* BaLaPd<sub>2</sub>Ga<sub>2</sub> [P-3m1, trigonal]: r2SCAN L* (CIELAB colour) 80, CIELAB a* 4, b* 24, metric chroma C*<sub>ab</sub> 24
* BaReF<sub>6</sub> [R-3m, rhombohedral], (11-20)-oriented surface, 3.7 Å thin film: r2SCAN+rVV10 surface ionization energy 5.68 eV
* CuMn2NbO6 [R3]: r2SCAN ΔH<sub>f</sub> -2.07 eV per atom
* ilmenite-type MgSnO3 [R-3]: r2SCAN rms atomic displacement of magnesium per Cartesian direction at 298 K 0.072 Å, rms atomic displacement of tin per Cartesian direction at 298 K 0.056 Å, rms atomic displacement of oxygen per Cartesian direction at 298 K 0.070 Å
* NbPtSi [P6<sub>3</sub>mc, hexagonal]: r2SCAN+rVV10 volume 15.4 Å^3/atom [measured: NbPtSi (Pnma): volume 15.00 Å³/atom (diffraction)]
* V<sub>5</sub>Ni<sub>4</sub>Pd [P4/mmm, tetragonal]: r2SCAN volume 12.2 Å^3/atom
* Na<sub>5</sub>Co<sub>2</sub>S<sub>4</sub>Br [I4mm, tetragonal], T = 300 K: r2SCAN a-axis lattice thermal conductivity 1.2 W/mK, lattice thermal conductivity along the b axis 1.2 W/mK, κ<sub>lat</sub> (c axis) 2.0 W/mK
* CuSbAsO<sub>6</sub> [C2/c, monoclinic]: r2SCAN first-order pressure coefficient of the electronic gap -30.3 meV/GPa, calculated band gap volume deformation potential 3.22 eV, calculated volume deformation potential of the minimum direct band gap 3.44 eV, d ln μ/d ln V of the magnetic moment μ 0.00, bulk modulus B 106 GPa
* NaPO<sub>3</sub> (sodium metaphosphate) [P-1, triclinic], Sr-for-Na substitution (SrNa), 2i, frac. coords. 0.42 0.74 0.7, growth conditions minimizing the defect's E<sub>form</sub>: r2SCAN with HSE06 band edges energy of defect formation with the Fermi level at the gap centre 0.71 eV
* CaLaMg2Ni [P4/mmm]: r2SCAN Im ε<sub>inter</sub> at ħω = 0.5 eV 28, Im ε<sub>inter</sub> at ħω = 0.75 eV 21, Im ε<sub>inter</sub> at ħω = 1 eV 32, Im ε<sub>inter</sub> at ħω = 1.25 eV 20, Im ε<sub>inter</sub> at ħω = 1.5 eV 15, Im ε<sub>inter</sub> at ħω = 2 eV 12
* non-crystalline InGaZnO<sub>4</sub>, Ca-for-Zn substitution (CaZn), site-averaged: HSE06 (remark: this method missed its lab check; a learned potential made the glass; only 3 of 6 sites gave a value) ε<sub>vert</sub>(+1→0) − E<sub>VBM</sub> 1.96 eV, E<sub>C</sub> − E<sub>t</sub>, vertical transition +1 → 0 0.79 eV
* ordered Ba<sub>0.8</sub>Sr<sub>0.2</sub>SnO<sub>3</sub> [P4/mmm, tetragonal]: HSE06 calculated fundamental gap including spin–orbit effects 2.56 eV
* CuGaSi<sub>2</sub>O<sub>6</sub> [R3, rhombohedral], at 5 GPa: TASK (remark: doubtful) orientationally averaged effective hole mass (harmonic average) 4.840 m0
* NaB<sub>3</sub>O<sub>5</sub> (sodium triborate) [Pna2<sub>1</sub>, orthorhombic]: r2SCAN NN B–O separation 1.35 Å, NN Na–O separation 2.24 Å
* rhombohedral FeF3 [R-3c]: r2SCAN+U ρ<sub>calc</sub> 3.66 g/cc, E<sub>hull</sub> (compound itself excluded from the hull) -275 meV atom⁻¹ [measured: density 3.52 g/cm³ (D0_12)]
* K<sub>2</sub>Cu<sub>2</sub>ThSe<sub>4</sub> [C2/m, monoclinic]: r2SCAN+rVV10 NN Cu–Se separation 2.47 Å, NN Th–Se separation 2.90 Å, NN K–Se separation 3.26 Å
* CoNi4Ru [C2/m]: r2SCAN 44 component of the elastic stiffness tensor in Voigt notation 137 GPa, 55 component of the elastic stiffness tensor in Voigt notation 87.9 GPa, 66 component of the elastic stiffness tensor in Voigt notation 147 GPa, 15 component of the elastic stiffness tensor in Voigt notation 55.6 GPa, 25 component of the elastic stiffness tensor in Voigt notation -2.1 GPa, 35 component of the elastic stiffness tensor in Voigt notation -61.8 GPa
* SnGe2Te2Se [Cmc21]: r2SCAN+rVV10 shifted to the HSE06 gap calculated blueshift of the absorption onset from the bandgap 0.63 eV, threshold energy for direct absorption of 10 per micrometer 1.68 eV, ideal PCE at 0.5 μm absorber thickness (direct transitions only) 17.9 %
* Fr2PtF5 [P4/mmm]: mTASK (remark: doubtful: the k-mesh, or the interpolation on it, may be too coarse) reflectivity at 589 nm 57.98 %, refractive index at a wavelength of 589 nm 0.153, extinction coefficient at 589 nm 0.358
* Y5Rh2Ga [I4/mcm]: r2SCAN number of electrons per f.u. not assigned to any atom 0.06
* L12 TaCo3 [Pm-3m]: LDA lowest optical phonon frequency at Γ (imaginary shown as negative) 174.1 cm-1
* C15 PrPt<sub>2</sub>(100) on top of cubic perovskite SrMnO<sub>3</sub>(100): r2SCAN+rVV10 (remark: this method failed a lab check: work of separation) work of separation W<sub>sep</sub> 4.07 J/m^2
* Sm<sub>3</sub>FeO<sub>6</sub> [Cmc2<sub>1</sub>, orthorhombic]: r2SCAN+U 44 component of the elastic stiffness tensor in Voigt notation 52.6 GPa, 55 component of the elastic stiffness tensor in Voigt notation 46.5 GPa, 66 component of the elastic stiffness tensor in Voigt notation 48.2 GPa
* YPtCuSi2 [P4/nmm]: r2SCAN partial DOS of Y 4d states at E<sub>F</sub> per eV and Y atom 0.45, partial DOS of Pt 5d states at E<sub>F</sub> per eV and Pt atom 0.16, partial DOS of Cu 3d states at E<sub>F</sub> per eV and Cu atom 0.085, partial DOS of Si 3p states at E<sub>F</sub> per eV and Si atom 0.27